compound	conventional cell volume (measured)
Sr3Co2Cl2O5 (I4/mmm, Z = 2, diffraction)	361.4 Å³, or 15.06 Å³ per atom
C5N4 (R3c, hexagonal axes, Z = 6)	826.7 Å³, or 15.31 Å³ per atom
Ta4AlC3 (P63/mmc, 16 atoms per cell, polycrystal, XRD)	201.2 Å³, or 12.58 Å³ per atom
AgC3O2NH (P43, Z = 8, 293 K, diffraction)	705.7 Å³, or 11.03 Å³ per atom